crystal	symmetry	method	result	experiment
Cs2W3O9(TeO3)	P63	PBE+U	lattice constant a 7.392 Å; lattice constant c 12.997 Å	a = 7.328, c = 12.408 Å (296 K, diffraction)
triclinic Np$_2$KCs$_2$O$_7$	P$\bar{1}$	r2SCAN+U	volume 18.5 Å³/atom	-